{"formula": "LuAP", "sg": "R-3c", "xc": "MACE-MPA-0 (machine-learned potential)", "cell volume per atom [Å³ per atom]": 10.0}
{"formula": "MgZr(BO₃)₂", "sg": "R-3", "xc": "DFT-r2SCAN", "cell volume per atom [Å³ per atom]": 9.9}
{"formula": "TiGaSi", "sg": "Cmcm", "case": "-2.4% isotropic strain within the (001) plane", "xc": "DFT-r2SCAN", "cell volume per atom [Å³ per atom]": 14.4}
{"formula": "Sr7Ga2Te8", "sg": "R-3m", "xc": "DFT-r2SCAN", "cell volume per atom [Å³ per atom]": 36.5}
{"formula": "KPd₆Se₂", "sg": "P4/mmm", "xc": "DFT-r2SCAN", "cell volume per atom [Å³ per atom]": 19.0}
{"formula": "ScHf2CuAu2Zn3", "sg": "Amm2", "xc": "DFT-r2SCAN", "cell volume per atom [Å³ per atom]": 17.2}
{"formula": "Co2NiRh", "sg": "Pmma", "xc": "DFT-r2SCAN", "cell volume per atom [Å³ per atom]": 11.7}
{"formula": "Cs2ReBrCl5", "sg": "I4mm", "xc": "r²SCAN+rVV10", "cell volume per atom [Å³ per atom]": 30.0}
{"formula": "Tl₂MnNpTe₄", "sg": "P2/m", "xc": "r²SCAN+rVV10", "cell volume per atom [Å³ per atom]": 32.4}
{"formula": "C30H32N6O2", "sg": "P-1", "xc": "r²SCAN+rVV10", "cell volume per atom [Å³ per atom]": 8.8}
{"formula": "CrFeZn₂", "sg": "P4mm", "xc": "DFT-r2SCAN", "cell volume per atom [Å³ per atom]": 13.4}
{"formula": "C₅H₈S₃", "sg": "C2/c", "xc": "r²SCAN+rVV10", "cell volume per atom [Å³ per atom]": 11.6}
{"formula": "C₁₀H₁₇NO₃", "sg": "P2₁", "xc": "r²SCAN+rVV10", "cell volume per atom [Å³ per atom]": 7.9}
{"formula": "HoCuZn₂O₄", "sg": "P-3m1", "xc": "DFT-HSE06", "cell volume per atom [Å³ per atom]": 13.4}
{"formula": "In₂AlP₂As", "sg": "I-4m2", "case": "+0.8% isotropic strain within the (001) plane", "xc": "DFT (LDA)", "cell volume per atom [Å³ per atom]": 24.3}
{"formula": "BaAuO₂", "sg": "Cmmm", "xc": "SevenNet-0 (machine-learned potential)", "cell volume per atom [Å³ per atom]": 18.7}
{"formula": "C₁₄H₁₄Sn", "sg": "P-1", "xc": "r²SCAN+rVV10", "cell volume per atom [Å³ per atom]": 9.3}
{"formula": "Ni₃Pt₂Cu", "sg": "C2/m", "xc": "DFT-r2SCAN", "cell volume per atom [Å³ per atom]": 12.5}
{"formula": "Na₄P₂O₇", "sg": "P2₁2₁2₁", "lab value": "volume = 13.09 Å³/atom (diffraction)", "xc": "DFT-r2SCAN", "cell volume per atom [Å³ per atom]": 12.9}
{"formula": "CuCNS", "sg": "P63mc", "case": "-1% biaxial strain in the (10-10) plane", "lab value": "unstrained CuCNS (Pbca): volume = 16.53 Å³/atom (diffraction)", "xc": "DFT-r2SCAN", "cell volume per atom [Å³ per atom]": 16.8}
{"formula": "CaAu4Sn12", "sg": "Im-3", "xc": "DFT-r2SCAN", "cell volume per atom [Å³ per atom]": 26.2}
{"formula": "KNa₂AuO₂", "sg": "Pnnm", "lab value": "volume = 18.71 Å³/atom (diffraction)", "xc": "DFT-r2SCAN", "cell volume per atom [Å³ per atom]": 17.9}
{"formula": "BaPdNp₂S₄", "sg": "Cmcm", "xc": "DFT-r2SCAN", "cell volume per atom [Å³ per atom]": 24.5}
{"formula": "ZrNbGe", "sg": "I4/mmm", "xc": "DFT-HSE06", "cell volume per atom [Å³ per atom]": 18.5}
{"formula": "cadmium selenide", "sg": "P4₂/mnm", "lab value": "CdSe (P63mc): volume = 28.05 Å³/atom (diffraction)", "xc": "DFT-r2SCAN", "cell volume per atom [Å³ per atom]": 30.3}
{"formula": "NiZrO₃", "sg": "R-3", "case": "+1% isotropic strain within the (10-10) plane", "xc": "DFT-r2SCAN", "cell volume per atom [Å³ per atom]": 11.5}
{"formula": "CaH₂F₄", "sg": "Fddd", "xc": "DFT-r2SCAN", "cell volume per atom [Å³ per atom]": 10.5}
{"formula": "Co4Ni", "sg": "Immm", "xc": "DFT-r2SCAN", "cell volume per atom [Å³ per atom]": 10.7}
{"formula": "Hf₂GeSiO₈", "sg": "I-4", "case": "+1% isotropic strain within the (001) plane", "xc": "SevenNet-0 (machine-learned potential)", "cell volume per atom [Å³ per atom]": 10.3}
{"formula": "Rb2CdSnBr6", "sg": "R-3", "xc": "r²SCAN+rVV10", "cell volume per atom [Å³ per atom]": 34.4}
{"formula": "Ta₃V₂B₆", "sg": "Cmmm", "xc": "DFT-r2SCAN", "cell volume per atom [Å³ per atom]": 9.9}
{"formula": "KH₂S₃", "sg": "P1", "xc": "r²SCAN+rVV10", "cell volume per atom [Å³ per atom]": 21.6}